{"formula": "monoclinic LaCuSnS₃", "sg": "P2₁/m", "xc": "DFT-r2SCAN", "calculated Eg (direct) [eV]": 1.27, "calculated band-gap energy (incl. SOC) [eV]": 1.26}
{"formula": "monoclinic Sn₃(P₂O₇)₂", "sg": "P2₁/c", "xc": "DFT-r2SCAN", "electron effective mass at 5° from the a axis [m_0]": 1.5, "electron effective mass along b [m_0]": 5.3, "electron effective mass at 5° from the normal to the ab plane [m_0]": 7.6}
{"formula": "single-layer α-In₂Se₃ (tetrahedral In down)/Sn (100)", "xc": "r²SCAN+rVV10", "Wad (unrelaxed) [J/m^2]": 0.309, "sheet-to-surface distance [angstrom]": 3.432, "WF of the contact [eV]": 4.190, "vacuum level change (sheet-covered minus bare surface) [eV]": 1.415}
{"formula": "rhombohedral Zn₃InAlO₆", "sg": "R3m", "xc": "DFT-r2SCAN", "κ_lat along the a axis at 300 K from the phonon Boltzmann equation in r2SCAN [W/mK]": 30.88, "lattice thermal cond. κ_latt ∥ b (T = 300 K, r2SCAN, Boltzmann eq.) [W/mK]": 30.88, "phonon thermal conductivity along the c axis at 300 K from r2SCAN Boltzmann transport calculations [W/mK]": 15.18, "Λ50 at 300 K (phonon BTE, r2SCAN) [nm]": 131.3, "direction-averaged phonon thermal conductivity of the isotopically pure crystal at 300 K from the Boltzmann transport equation with r2SCAN [W/mK]": 26.85, "4ph scattering rate Γ_4ph normalised by the total rate for heat-carrying modes at 300 K (BTE with r2SCAN force constants) [%]": 6.3}
{"formula": "monoclinic K₆GaAs₃", "sg": "P2₁/m", "xc": "r²SCAN+rVV10", "mean atoms-in-molecules (AIM) charge on K [e]": 0.73, "mean atoms-in-molecules (AIM) charge on Ga [e]": 0.39, "mean atoms-in-molecules (AIM) charge on As [e]": -1.59}
{"formula": "orthorhombic Al₂SnSe₄", "sg": "Cccm", "xc": "r²SCAN+rVV10 shifted to the HSE06 gap", "calculated absorption onset relative to the band gap [eV]": 0.32, "photon energy at which the direct absorption coefficient reaches 10 μm⁻¹ [eV]": 2.81, "optical absorption coefficient for vertical transitions at a wavelength of 589 nm [per μm]": 0.00, "limiting efficiency of a 0.5-micrometre-thick solar cell based on the direct absorption spectrum [%]": 8.6}
{"formula": "SrCa2GaO", "sg": "P4/mmm", "xc": "DFT-r2SCAN", "plasma frequency ωp [eV]": 3.23, "RMS Fermi velocity [×10⁵ m/s]": 4.02, "electrical resistivity times electron MFP [×10⁻¹⁶ Ω m²]": 22.6, "ħω_p,min [eV]": 1.89, "max. plasma freq. [eV]": 3.73, "resistivity–mean free path product along the best axis [×10⁻¹⁶ Ω m²]": 16.4}
{"formula": "C8H6ClN3O2S4", "sg": "P-1", "xc": "r²SCAN+rVV10", "elastic constant C44 [GPa]": 7.6, "elastic constant C55 [GPa]": 5.8, "elastic constant C66 [GPa]": 8.1, "elastic constant C14 [GPa]": -1.6, "elastic constant C15 [GPa]": 0.2, "elastic constant C16 [GPa]": -1.3}
{"formula": "orthorhombic Cs₂IrOCl₅", "sg": "Cmcm", "xc": "r²SCAN+rVV10", "density of states effective mass for electrons [m_0]": 21, "effective density of states for electrons at T = 300 K [per cm³]": 2.5e+21, "gap to the next-higher conduction band in the same spin channel [eV]": 0.00, "hole effective mass [m_0]": 17, "hole density-of-states effective mass [m_0]": 13, "effective valence band density of states (300 K) [per cm³]": 1.2e+21}
{"formula": "tetragonal Ce₃PtIn₁₁", "sg": "P4/mmm", "xc": "DFT-r2SCAN", "atomic volume [A^3/atom]": 25.1}
{"formula": "tetragonal Sr₂MgNi₃As₄", "sg": "P4̄m2", "xc": "DFT-r2SCAN", "L*": 57, "a* (CIELAB colour)": 10, "yellowness (b*)": -13, "C* (CIELAB color)": 16}
{"formula": "tetragonal In₂S₃", "sg": "I4₁/amd", "measured": "density = 4.61 g/cm³ (β), bulk modulus = 63 GPa (powder, high-pressure X-ray diffraction)", "xc": "DFT-r2SCAN", "G [GPa]": 22.3, "elastic modulus [GPa]": 59.2, "Poisson's ratio σ": 0.33, "crystallographic density Dx [g/cc]": 4.50, "K [GPa]": 57.1, "Ranganathan–Ostoja-Starzewski anisotropy index": 1.5}